[r²SCAN+U] AuFeF₆ (R3̄): m(Fe) = 4.00 μ_B, m(Au) = -0.99 μ_B, m(F) = -0.04 μ_B
[r2SCAN] LiRuF4 (P21/c): m(Ru) = 0.63 μ_B
[r2SCAN] Ni2RhPt (I-4m2): m(Rh) = 0.92 μ_B, m(Pt) = 0.46 μ_B
[r2SCAN] CoNi3Rh3 (P63/m): m(Co) = 2.22 μ_B, m(Ni) = 0.99 μ_B, m(Rh) = 1.03 μ_B
[r²SCAN+U] MnFe₃V₂P₆O₂₄ (P1): m(Mn) = -3.28 μ_B
[r²SCAN+U+rVV10] Mn₂NiTl₂O₆ (R3̄): m(Ni) = -1.62 μ_B, m(Mn) = 2.67 μ_B, m(O) = -0.08 μ_B
[r²SCAN+rVV10] NpNaI₄ (C2/m): m(Np) = 3.83 μ_B
[r2SCAN] GdY2As3 (P-3m1): m(Gd) = 7.02 μ_B
[r2SCAN] Fe₉Ta₂La (R3̄m): m(La) = -0.27 μ_B, m(Ta) = -0.71 μ_B
[r²SCAN+U+rVV10] UTiI6 (C2/m): m(U) = 2.24 μ_B, m(Ti) = 1.52 μ_B
[r²SCAN+U] NpBaTlCl₆ (P3̄1c): m(Np) = 3.70 μ_B
[r2SCAN] MnCoNiAl (F-43m): m(Mn) = 3.34 μ_B, m(Co) = 1.33 μ_B, m(Ni) = 0.63 μ_B, m(Al) = -0.09 μ_B [experiment: MnCoNiAl (alloy, Pm-3m): ordered moment = 3.13 μB (for Mn, 6 K, neutron powder diffraction), ordered moment = 1.08 μB (for Co, 6 K, neutron powder diffraction)]
[r2SCAN] PdRhBa₃ (P2₁/m): m(Rh) = 0.31 μ_B
[r2SCAN] Pt₂CeSrAs₂ (P3̄m1): m(Ce) = 0.86 μ_B
[r2SCAN] Al₃Ir₂CoZrHf₂ (Amm2): m(Co) = 0.91 μ_B
[r2SCAN] Y4CoBi (C2/c): m(Co) = 1.20 μ_B, m(Bi) = -0.03 μ_B